At the DFT (LDA) level, AuCs3SeS (space group R3c, no. 161) shows a theoretical minimum vertical band gap of 1.785 eV.
At the DFT-PBEsol level, GaLuH4F2 (space group I4/mmm, no. 139) shows a theoretical minimum vertical band gap of 3.095 eV.
According to DFT (r2SCAN), AlInO2 (space group Pna21, no. 33) has a theoretical minimum vertical band gap of 2.372 eV.
According to AM05, BaS3 (space group P-421m, no. 113) (in the unit cell of BaSe3) has a theoretical minimum vertical band gap of 1.327 eV. In the lab, BaS3 (P-421m) shows an optical gap of 2.6 eV (give or take 0.1, at room temperature, from a Tauc plot of transmittance, on a polycrystalline film).